When RhTi<sub>4</sub>Zn [P4/mmm, tetragonal] is calculated with r²SCAN, the resistivity times mean free path along worst axis is 35.9 ×10⁻¹⁶ Ω m². We ran r²SCAN on LaPd2GeSi [I4mm] and found that its width of hyperbolic range is 0.00 eV and its mean interband ε2 from 800 to 2500 nm is 25. We ran r2SCAN+rVV10 on AgLiTe<sub>4</sub>Y<sub>2</sub> [P3m1, trigonal] and found that its density is 5.57 g/cm³, its energy above competing phases is 26 meV/atom and its cohesive energy is 4.22 eV/atom. We ran r2SCAN+rVV10 on Ge<sub>50</sub>Se<sub>30</sub>Si<sub>20</sub> glass (remark: a learned potential made the glass; this method failed its lab check; its conductivities tend to be low) and found that its Allen-Feldman thermal conductivity (600 K) is 0.267 W/(m K). When Mg<sub>3</sub>SSe<sub>2</sub> [Cc, monoclinic] (T/K = 300) is calculated with r2SCAN+rVV10, the lattice thermal conductivity is 12 W/(m K), the isotopically pure lattice thermal conductivity is 13 W/(m K), the lattice thermal conductivity in 100 nm grains is 5.9 W/(m K), the lattice thermal diffusivity is 8.1 mm²/s, the isochoric heat capacity is 1.51 MJ/(m³ K) and the heat capacity weighted anharmonic linewidth percent of frequency is 0.78. When N<sub>8</sub>Sr<sub>4</sub>Th<sub>3</sub>U [R-3m, rhombohedral] is calculated with r²SCAN, the states at Fermi level with spin-orbit coupling is 0.32 per eV per atom. We ran r2SCAN+rVV10 on Pb(OH)Cl [C2/m] and found that its mean on site force constant (Pb) is 100 N/m, its mean on site force constant (O) is 346 N/m, its mean on site force constant (H) is 275 N/m and its mean on site force constant (Cl) is 35 N/m. When Cl<sub>2</sub>F<sub>4</sub>SeTl<sub>2</sub> [I4/mmm, tetragonal] is calculated with r²SCAN, the electrons per atom (filled shells, Cl 3p) is 5.3, the band centre from the valence band top (filled shells, Cl 3p) is -1.89 eV, the electrons per atom (filled shells, F 2p) is 5.5 and the band centre from the valence band top (filled shells, F 2p) is -3.65 eV. When the 119Sn Mössbauer spectrum of La3CoAl3Sn2 [P-62m] is calculated with r²SCAN, the isomer shift against CaSnO3 or SnO2 (Sn) is 1.95 mm/s, the quadrupole splitting (Sn) is 1.59 mm/s, the field gradient Vzz (Sn) is -19.2 ×10²¹ V/m² and the field gradient's asymmetry (Sn) is 0.05. We ran r2SCAN+rVV10 shifted to the HSE06 gap on K2HfTeSe2 [Cmcm] and found that its refractive index at long wavelengths is 2.34, its electronic permittivity is 5.45, its refractive index at 589 nm is 2.68, its birefringence at long wavelengths is 0.222, its birefringence at 589 nm is 0.580 and its onset of direct absorption at 1 per μm is 2.21 eV. We ran r²SCAN on NbFe2Pt8 [C2/m] and found that its sizes of spin moments (with spin-orbit coupling, Fe) is 3.43 μB and its net spin moment (with spin-orbit coupling) is 8.02 μB per formula unit. We ran r²SCAN on Co<sub>3</sub>La<sub>2</sub> [Fdd2, orthorhombic] and found that its net moment is 0.6 μB/atom. When KO<sub>8</sub>Rb<sub>3</sub>Ru<sub>2</sub> [P-3m1, trigonal] is calculated with HSE, the sizes of the largest moments within atomic spheres (Ru) is 0.82 μB and the sizes of the largest moments within atomic spheres (O) is 0.17 μB. When B<sub>2</sub>Ca<sub>3</sub>Ni<sub>6</sub>Pt [R-3m, rhombohedral] is calculated with r²SCAN, the energy of formation is -0.5 eV/atom. We ran r²SCAN on Ca<sub>2</sub>Ge<sub>3</sub>Zn [Pmm2, orthorhombic] and found that its wavelength (dip in reflectance) is 660 nm and its reflectance (dip in reflectance) is 34 %. When CdO<sub>3</sub>V [Cmcm, orthorhombic] is calculated with GGA-PBEsol, the net moment is 0.2 μB/atom. In experiments on CdO3V (Pnma), the net moment is 0.2 μB/atom (roughly, at 2 K, by SQUID magnetometry, on a polycrystal). When BDyNi<sub>4</sub> [P6/mmm, hexagonal] is calculated with r²SCAN, the highest vibration at Γ, without the longitudinal shift is 637 cm⁻¹, the lowest optical vibration is 83 cm⁻¹ and the root-mean-square frequency of the vibrations is 284 cm⁻¹. When a random mixed crystal of Sr<sub>1.5</sub>Ca<sub>0.5</sub>CuO<sub>3</sub> [Immm, orthorhombic] is calculated with r²SCAN, the mean sizes of spin moments in atomic spheres (Cu) is 0.46 μB. When CoO<sub>6</sub>PbSe<sub>2</sub> [Pna2<sub>1</sub>, orthorhombic] is calculated with r2SCAN+U shifted to the HSE06 gap, the onset of direct absorption at 1 per μm is 4.33 eV, the calculated onset above band gap is 0.30 eV, the onset of direct absorption at 10 per μm is 5.01 eV, the direct absorption at 589 nm is 0.00 per μm and the efficiency of an ideal solar cell 0.5 μm thick by direct absorption is 0.0 %. We ran r²SCAN on LaPd<sub>9</sub>Sr<sub>2</sub> [P6<sub>3</sub>/mmc, hexagonal] and found that its mean Bader charge (Sr) is 1.33 e, its mean Bader charge (La) is 1.69 e and its mean Bader charge (Pd) is -0.48 e. When SbAsO4 [I41/a] is calculated with DFT-LDA, the mean electron mass is 0.57 m_e. We ran r2SCAN+rVV10 on NiS<sub>5</sub>Si<sub>2</sub> [P2<sub>1</sub>, monoclinic] and found that its energy of formation is -0.6 eV/atom. When the (20-1) surface of Bi3S4 [C2/m] (ending in BiS over S) is calculated with r2SCAN+rVV10, the work function is 3.9 eV. When a F atom occupying a S lattice site in tetragonal Cu<sub>2</sub>S (optimal growth conditions for forming the defect) is calculated with r2SCAN with HSE06 band edges (remark: further charges may be stable), the formation energy with Fermi level at valence band top (charge +1) is 0.74 eV, the formation energy with Fermi level at valence band top (charge 0) is 1.94 eV and the formation energy with Fermi level at valence band top (charge -1) is 3.04 eV. When an InNTi<sub>2</sub> MAX phase(0001) slab (terminated by a half-occupied layer of In, with Ti beneath) is calculated with r²SCAN, the tensile surface stress averaged over directions is 3.2 N/m. When AuInSnS3 [Cmcm] is calculated with r²SCAN, the energy above hull is 23 meV/atom, the cohesive energy is 3.49 eV/atom, the density is 6.29 g/cm³ and the formation energy with spin-orbit coupling is -0.493 eV/atom. When F<sub>5</sub>NiPd [P-1, triclinic] is calculated with r2SCAN+U shifted to the HSE06 gap, the refractive index at 589 nm (at 46° from a) is 1.73, the refractive index at 589 nm (at 33° from c) is 1.85 and the refractive index at 589 nm (at 57° from c) is 2.80. We ran B3LYP on monoclinic B<sub>2</sub>S<sub>3</sub> (remark: it relaxed far from the starting structure) and found that its energy of formation is -0.6 eV/atom. Experimentally, it has a formation enthalpy of -60.4 kcal/mol (298.15 K, crystalline). When the Li vacancy in H<sub>6</sub>LiN<sub>3</sub>Na<sub>2</sub> [P4<sub>2</sub>/m, tetragonal] is calculated with r2SCAN with HSE06 band edges (remark: further charges may be stable), the emission width at 300 K (electron capture at charge 0) is 0.71 eV. We ran r²SCAN on MgPdAgAu [F-43m] and found that its states at the Fermi level is 0.31 per eV per atom. When Sb(SO4)F3 [P212121] is calculated with diffusion Monte Carlo on cohesion (with LDA's fixed nodes, against r2SCAN+rVV10), the correction by diffusion Monte Carlo to the cohesive energy is -0.09 eV per atom. When Br<sub>6</sub>ErMgRb [P312, trigonal] (gap: HSE06, wavelength: 589, thickness: 500) is calculated with r2SCAN+rVV10 with independent particles and HSE06's gap, at long wavelengths, the long-wave refractive index by independent particles is 1.71 and the long-wave birefringence by independent particles is 0.009.